DFT results

crystal	space group	system	experimental value	theory	remark	result
Cu$_2$S$_2$Se$_2$SiZn	#5	-	-	r2SCAN	-	highest LO frequency of the IR-active modes 502 cm-1
HgZn$_2$O$_3$ (mercury zinc oxide)	#189	-	-	r2SCAN+rVV10	-	theoretical density 7.38 g/cm3; formation energy with respect to competing phases 262 meV per atom; cohesive energy (E$_{coh}$) 3.11 eV atom⁻¹; total DOS at the Fermi energy 0.01 per eV per atom
a-Zr$_{16.3}$Si$_{11.7}$Hf$_{5.3}$O$_{66.7}$	-	-	-	r2SCAN+rVV10	a learned potential made the glass	mass per unit volume 5.01 g/cm3
Mg$_2$ScSe$_3$ (magnesium scandium selenide)	#12	-	-	r2SCAN	-	nearest-neighbour bond length d(Mg–Se) 2.72 Å; nearest-neighbour bond length d(Sc–Se) 2.74 Å
Mg$_2$BiBr (magnesium bismuth bromide)	#63	-	-	r2SCAN+rVV10	-	volume per atom 31.6 Å³/atom
AsGa$_2$In$_2$P$_2$Sb	#6	-	-	PBEsol	-	volume per atom 25.3 Å³/atom
ZnScCrS$_4$ (zinc scandium chromium sulfide)	#74	-	-	r2SCAN	-	average Bader volume of Zn 13.5 Å^3; average Bader volume of Sc 9.8 Å^3; average Bader volume of Cr 9.9 Å^3; average Bader volume of S 25.4 Å^3
Al2MoO6	P42/mnm	-	-	HSE06	-	computed electronic band gap 2.34 eV
LaN$_3$O$_3$SrTa$_2$	#1	-	-	r2SCAN	-	dominant Raman mode frequency 63 cm-1; percentage contribution of the strongest mode to the total integrated Raman intensity 11; Raman efficiency of the strongest peak 2400 ×10⁻⁹ per cm per sr; total Raman scattering efficiency S 23000 ×10⁻⁹ per cm per sr; average electronic contribution to the dielectric constant 7.17
AsBaMgPSr	#36	positive charge carriers (holes)	-	r2SCAN+SOC	-	maximum PF/τ at 300 K with a Seebeck coefficient of at least 100 μV/K in magnitude 6.9 ×10¹⁰ W/(m K² s)
Mg2CdZn2Se5	Imm2	-	-	r2SCAN and r2SCAN+rVV10	signs depend on the cell's orientation	electronic term of the EO tensor element r$_{13}$ 1.86 pm/V; electronic term of the EO tensor element r$_{51}$ 1.88 pm/V; electronic term of the EO tensor element r$_{23}$ -1.73 pm/V; electronic term of the EO tensor element r$_{42}$ -1.72 pm/V; electronic term of the EO tensor element r$_{33}$ 0.02 pm/V
FSSb	#62	-	-	r2SCAN+rVV10	-	computed lowest direct bandgap 1.72 eV; computed SOC-corrected band gap 1.54 eV
Y-Cu-Al compound YCu$_5$Al	#62	-	-	r2SCAN	-	DOS(E$_F$) 0.46 per eV per atom
SrNb$_8$O$_{14}$ (strontium niobium oxide)	#55	-	-	r2SCAN+SOC	The undoped crystal's own electrons and holes change the coefficient by 10 μV/K or more up to 10¹⁸ per cm³ at 300 K, up to 10²⁰ at 600 K and up to 10²¹ at 900 K, and the second set's often at heavier doping and lower temperature too. Those values, of which some even have their sign reversed, hang on the gap, and on giving electrons and holes the same relaxation time. r2SCAN usually makes a gap too narrow. HSE06 gives these bands a gap of 0.92 eV	Seebeck coefficient along c at zero doping and T = 300 K -603 μV K⁻¹; Seebeck coefficient along c at zero doping and T = 600 K -384 μV K⁻¹; Seebeck coefficient along c at zero doping and T = 900 K -294 μV K⁻¹
MgZnSe$_2$ (magnesium zinc selenide)	#33	-	-	r2SCAN+rVV10	-	enthalpy of formation -1.13 eV atom⁻¹
1L-MoS$_2$ in contact with Mo(100)	-	-	-	r2SCAN+rVV10	the sheet didn't stay whole	rigid work of separation 2.45 J m⁻²; interlayer distance 1.96 Å; contact work function 3.90 eV; vacuum-level shift ΔE$_{vac}$ upon sheet adsorption 0.921 eV
WMn$_2$P$_{12}$ (tungsten manganese phosphide)	#15	-	-	r2SCAN shifted to the HSE06 gap	-	computed absorption onset relative to the band gap 0.53 eV; E$_{onset}$ (direct absorption, α = 10/μm) 1.92 eV; direct optical absorption coefficient α at λ = 589 nm 17 per μm; ideal solar cell efficiency η (thickness L = 0.5 μm, direct absorption) 11.1 %
Re-Al-Sn compound ReAl$_2$Sn	#14	-	-	r2SCAN	-	volume per atom 19.9 Å³/atom
P$\bar{3}$m1 Ta$_2$C(0001)/P6$_3$/mcm Y$_5$Si$_3$(0001)	-	-	-	r2SCAN+rVV10	-	work of interfacial separation 3.67 J m⁻²; smallest cross-interface atomic separation 2.62 Å; Φ(Ta$_2$C) − Φ(Y$_5$Si$_3$) 1.35 eV
Ca4Pd2Pt	R-3m	-	-	r2SCAN	-	stiffness matrix element C$_{11}$ 78.3 GPa; stiffness matrix element C$_{12}$ 35.1 GPa; stiffness matrix element C$_{13}$ 34.4 GPa; stiffness matrix element C$_{33}$ 67.6 GPa; stiffness matrix element C$_{44}$ 25.8 GPa; stiffness matrix element C$_{14}$ 6.0 GPa
erbium selenite	#2	for T = 300 K	-	r2SCAN	-	phonon frequency below which 50% of the heat is carried 37 cm-1; phonon frequency below which 90% of the heat is carried 109 cm-1
potassium chromium trifluoride	#62	-	-	HSE06	-	ω of the strongest Raman line (ω > 50 cm⁻¹, HSE06) 468 cm-1; HSE06 Raman efficiency of the most intense line above 50 cm⁻¹ 62.3 10⁻⁹ per cm and steradian; total Raman scattering efficiency above 50 cm⁻¹ (HSE06, LO modes excluded) 85.9 10⁻⁹ per cm and steradian; fraction of the total integrated Raman intensity in the strongest peak (HSE06) 73 %; HSE06 maximum zone-center phonon frequency without the non-analytical term correction 519 cm-1
BeCdGe$_2$P$_4$	#82	-	-	HSE06+SOC	-	intrinsic Seebeck coefficient at 900 K -47 μV K⁻¹
Al$_3$AsPSb	#8	-	-	HSE06	-	average electron effective mass 0.32 m₀
Rb2Y2PaSe6	C2/m	-	-	r2SCAN+rVV10	-	average Bader volume of Rb 29.3 Å^3; average Bader volume of Y 15.3 Å^3; average Bader volume of Pa 21.3 Å^3; average Bader volume of Se 39.4 Å^3
MgCu8Zn2	Immm	-	-	r2SCAN	-	free-carrier plasma frequency 7.26 eV; square root of the mean-square Fermi velocity 9.64 ×10⁵ m/s; ρ$_{0λ}$ product 9.43 ×10⁻¹⁶ Ω m²; lowest free-carrier plasma energy 6.92 eV; largest principal value of ω$_p$ 7.77 eV; product of bulk resistivity and mean free path (ρ$_{0λ}$) along the optimal axis 8.80 ×10⁻¹⁶ Ω m²
Pt-Zn-Ga compound Pt$_9$ZnGa$_2$	#123	-	-	r2SCAN	metallic, and in good metals electrons carry most of the heat	ratio of bulk to shear moduli (K/G) 2.95; longitudinal wave velocity 4.36 km/s; S-wave velocity V$_S$ 2.11 km/s; mean sound velocity v$_m$ 2.37 km/s; Θ$_D$ 287 K; lower limit of lattice thermal conductivity 0.79 W/m-K
P-gold monobromide	-	conduction-band electrons	-	HSE06+SOC	-	peak thermoelectric power factor per relaxation time at 300 K 18 ×10¹⁰ W/(m K² s); peak thermoelectric power factor per relaxation time at 600 K 46 ×10¹⁰ W/(m K² s); peak thermoelectric power factor per relaxation time at 900 K 67 ×10¹⁰ W/(m K² s)
Sc2O3	R-3c	-	Sc2O3 (Ia-3): bulk modulus = 198 GPa (single crystal, equation of state)	r2SCAN	-	K$_0$ 189 GPa
La2Au9Zn3	C222	-	-	r2SCAN	-	nearest-neighbour bond length d(Au–Zn) 2.68 Å; d$_{NN}$(Zn–Zn) 2.68 Å; d$_{NN}$(Au–Au) 2.79 Å; nearest-neighbour bond length d(La–Au) 3.03 Å
BaRhAu2	R-3m	-	-	PBEsol	-	K$_0$ 67 GPa
FeScO$_3$ (iron scandium oxide)	#62	-	-	r2SCAN	-	avg. spin mag. moment per Fe (own + induced) 4.73 μ_B